Computed values

## rhombohedral CaGeO$_{3}$ (#148)
r²SCAN results
average volume per atom: 11.6 Å³/atom
lab value: CaGeO3 (Pnma): volume 10.32 Å³/atom (diffraction)

## trigonal Y$_{3}$SnS$_{2}$ (#164)
r²SCAN results
mean Bader atomic volume of yttrium: 16.1 Å3
mean Bader atomic volume of tin: 38.8 Å3
mean Bader atomic volume of sulfur: 27.8 Å3

## TaVW4 (P4/mmm)
r²SCAN results
principal EFG component V$_{zz}$ at the Ta site: 5.06 ×10²¹ V/m²
EFG asymmetry (Ta): 0.00
absolute value of eQV_zz/h at the tantalum nucleus: 388 MHz
position of the highest-frequency peak in the tantalum NQR spectrum: 83.1 MHz
principal EFG component V$_{zz}$ at the V site: -0.49 ×10²¹ V/m²
EFG asymmetry (V): 0.00

## monoclinic HfO$_{2}$ (#14), $\mathrm{V_{O}}$–$\mathrm{S_{O}}$ complex
HSE06 results
remark: a level of S_O–v_O may be missing
(+2/+4) transition level above the valence band: 1.59 eV
(+2/+4) transition level below the conduction band: 4.10 eV
(+1/+2) double donor level above the valence band: 4.29 eV
(+1/+2) double donor level below the conduction band: 1.40 eV
(0/+1) donor level above the valence band: 4.43 eV
(0/+1) donor level below the conduction band: 1.26 eV

## tetragonal RbPb$_{2}$Br$_{5}$ (#140)
r²SCAN+rVV10 results
isochoric specific heat capacity (298 K): 0.219 J/g·K

## orthorhombic NaAs$_{3}$O$_{4}$Br$_{2}$ (#38)
PBEsol results
remark: doubtful
hole effective mass (harmonic mean over directions): 1.300 m_0

## Ru (0001) bonded to CeO$_{2}$ (110)
r²SCAN+rVV10 results
remark: this method failed a lab check: a work of adhesion's change between two substrates
ideal work of separation (W$_{sep}$): 1.80 J/m²
adhesion energy W$_{ad}$ (capped at twice the metal's surface energy): 1.80 J/m²
Young–Dupré contact angle: 116 degrees

## cubic CaLaIn$_{4}$ (#216)
r²SCAN results
principal EFG component V$_{zz}$ at the Ca site: 0.00 ×10²¹ V/m²
principal EFG component V$_{zz}$ at the La site: 0.00 ×10²¹ V/m²
principal EFG component V$_{zz}$ at the In site: 7.46 ×10²¹ V/m²
EFG asymmetry (In): 0.00
absolute value of eQV_zz/h at the indium nucleus: 139 MHz
position of the highest-frequency peak in the indium NQR spectrum: 23.2 MHz